crystal, symmetry, case, functional, remark, result, measured
Sr2Fe3O3Se2, Pbam, "neutral Sr vacancy, Sr-rich", r2SCAN meta-GGA, -, defect formation energy 3.9 eV, -
NaH, Fm-3m, -, revPBE+D3, -, energy of formation -0.3 eV/atom, "formation enthalpy -56.27 kJ/mol (powder, 298.15 K, National Bureau of Standards evaluation of thermochemical measurements)"
VAuAl, P4/nmm, "(101) face, top layer Au, then V", r2SCAN meta-GGA, -, outer atoms move out from slab middle (Au) -0.16 Å, -
Nd4Ni3O10, P21/c, -, r2SCAN+U, -, spin polarisation of current 100 %, -
AgGa2Se4, P-42m, -, r2SCAN+rVV10, -, elastic constant (C11) 61.0 GPa; elastic constant (C12) 48.9 GPa; elastic constant (C13) 28.5 GPa; elastic constant (C33) 57.5 GPa; elastic constant (C44) 14.3 GPa; elastic constant (C66) 22.3 GPa, -
NaSrFeF6, P212121, at a temperature of 300 K, r2SCAN+U, -, frequency below which heat is carried in 100 nm grains (50%) 46 cm-1; frequency below which heat is carried in 100 nm grains (90%) 221 cm-1, -
interface of Ti(0001) on 4H-SiC(0001), -, -, HSE06 hybrid DFT, the cell has a built-in field; an idealized interface; the same calculation in r2SCAN failed its lab check on Si and Ge, electron barrier 1.06 eV; hole barrier 2.08 eV, -
LaPtP, I41md, -, r2SCAN meta-GGA, -, states at Fermi level with spin-orbit coupling 0.41 per eV per atom; cohesive energy with spin-orbit coupling 5.66 eV/atom, -
NaCdIrH6, F-43m, under 7.5 GPa, HSE06+BSE, -, refractive index at 589 nm with excitons 2.430, -
ordered Sc0.5Al0.5N, Pmc21, "Al 2p core level, reference: aluminium, in space group 225", r2SCAN meta-GGA, -, binding energy from the valence band top 71.57 eV; binding energy shift -1.13 eV; initial state part of the shift -2.70 eV; screening part of the shift 1.57 eV, -
ordered In0.25Ga0.5Al0.25Sb, I-4, -, DFT (PBEsol), -, shear modulus (Hill average) 27.66 GPa; Young's modulus (Hill average) 70.04 GPa; elastic constant C11 75.89 GPa; elastic constant C12 37.20 GPa; elastic constant C13 37.02 GPa, -
BaSr3Pd, Pm-3m, -, DFT-LDA, -, Poisson's ratio (Hill average) 0.280; longitudinal speed of sound in a polycrystal 3.095 km/s; transverse speed of sound in a polycrystal 1.711 km/s; elastic Debye temperature 163.6 K, -